First-principles data

PrRhIn5 (P4/mmm)
functional: r2SCAN meta-GGA
avg. Bader vol. (Pr): 21.8 Å³
avg. Bader vol. (Rh): 21.7 Å³
avg. Bader vol. (In): 24.5 Å³

Pd4Pt3P2 (P-1)
functional: r2SCAN meta-GGA
C45: 18.6 GPa
C46: 7.3 GPa
C56: -1.5 GPa

Pm-3m HoHg(110) on Pm-3m CsHgF3(110)
functional: r²SCAN+rVV10
shortest distance across the interface: 2.02 Å
interfacial dipole energy: -1.57 eV

half-Heusler magnesium silver antimonide
functional: r2SCAN meta-GGA
energy separation ΔE to the next valence band: 0.00 eV

copper magnesium oxide (Cu$_{2}$MgO$_{4}$) (I4$_{1}$/amd, no. 141), 300 K
functional: r2SCAN meta-GGA
size of cubic forces relative to harmonic forces in per cent for classical thermal motion: 16
Γ$_{4ph}$ as a percentage of Γ$_{total}$ for heat-carrying phonons: 8
percentage contribution of tunneling to thermal conductivity: 3

barium gold bismuth antimonide (BaAu$_{2}$BiSb) (P4/nmm, no. 129)
functional: r²SCAN+rVV10
σ$_{abs}$/V for a small spherical nanoparticle in water at λ = 400–700 nm: 16 μm²/μm³
σ$_{abs}$/V for a small spherical nanoparticle in water at λ = 700–1350 nm: 6.7 μm²/μm³

cesium hexafluorobromate (R$\bar{3}$m, no. 166)
functional: DFT (PBEsol)
remark: doubtful: two programs disagree under PBEsol
mean atomic volume: 18.8 Å³ per atom
experiment: CsBrF6 (R-3): volume 17.48 Å³/atom (diffraction)

Cr-Ru-Pt compound CrRu$_{2}$Pt$_{6}$ (C2/m, no. 12)
functional: r²SCAN+rVV10
remark: not the ground state; doubtful: it includes the strain energy of another functional's geometry
formation energy from the elements: -0.04 eV/atom